Simulation summary

1. Ni3Mg2B in R-3m: DFT (PBEsol) bulk elastic modulus 153 GPa
2. Pt2La2Sb in P4/mbm: DFT (PBE) crystallographic density D_x 10.47 g cm⁻³, energy relative to the most stable decomposition products 41 meV atom⁻¹, E_coh per atom 5.58 eV/atom, D(E_F) 0.73 per eV per atom
3. LiH2PO4 in C2: r2SCAN+rVV10 volume per atom 10 A^3/atom [expt.: LiH2PO4 (Pna21): volume = 10.29 Å³/atom (diffraction)]
4. hexagonal close-packed Ti, uniaxial [0001] strain of +1.5%: PET-OMAD-S (machine-learned potential) strain energy per atom 1.654 meV atom⁻¹, uniaxial stress σ (positive in tension) 2.080 GPa
5. fluorite-type Al2Pt in Fm-3m, under an applied pressure of 3 GPa: EAM (force field) (remark: without LO-TO splitting) top zone-centre optical mode 259 cm⁻¹
6. CsCl-type ZnY: DFT (r2SCAN) phonon-limited resistivity at room temperature along the most conductive direction (r2SCAN) 38.64 μΩ·cm, ρ_max/ρ_min over crystal directions in r2SCAN 1, phonon contribution to the resistivity at 77 K (Ziman formula, r2SCAN meta-GGA) 7.16 μΩ·cm, temperature coefficient of the phonon-limited resistivity at room temperature in r2SCAN 0.35 % per K, r2SCAN Drude scattering time τ at room temperature 6.2 fs, ħω_p (r²SCAN) 4.52 eV
7. SrLaTcN4 in Pnma: hybrid DFT (HSE06) theoretical minimum direct energy gap 2.74 eV
8. CrAg2F6 in C2/m: r2SCAN+U crystallographic density D_x 5.13 g cm⁻³, energy relative to the most stable decomposition products 25 meV atom⁻¹
9. ZnRb2GeSe4 in P21: r2SCAN+rVV10 theoretical E_gap 2.3 eV
10. MnSe2 in Pa-3, neutral H at an interstitial site (H_i), 24-atom simulation cell: DFT (PBEsol) (remark: not the ground state) DOS near E_F (about ±0.4 eV) 0.667 states/eV per atom, spin polarisation near the Fermi level -79.32 %, M_tot per cell 7.285 μB, maximum atom-resolved spin moment 1.218 μB
11. AuNiF4 in P2/m: r2SCAN+U net magnetization 0.0 μB per atom
12. FeCuRb2F6 in I4/mmm: r2SCAN+U (remark: the magnetic order is undecided) net magnetization 0.0 μB per atom
13. rock-salt NaBr in Fm-3m, +1% equibiaxial strain in (111): DFT (r2SCAN) volume per atom 26 A^3/atom [expt.: unstrained NaBr (Fm-3m): volume = 26.64 Å³/atom (diffraction)]
14. Y2PtAs2 in P63mc: DFT (r2SCAN) width of the spectral range with hyperbolic behavior 0.00 eV, C* 8, CIELAB lightness 69, CIELAB a* 8, CIE b* 0.00, minimum plasma frequency over polarization directions 1.86 eV
15. NIBr in C2/m: r2SCAN+rVV10 formation energy from the elements 0.0 eV/atom
16. Pd5Mg3Li5Ge5 in R3m, compare: mixture: PBEsol against the same mixture formation energy with respect to competing phases (PBEsol) 39 meV atom⁻¹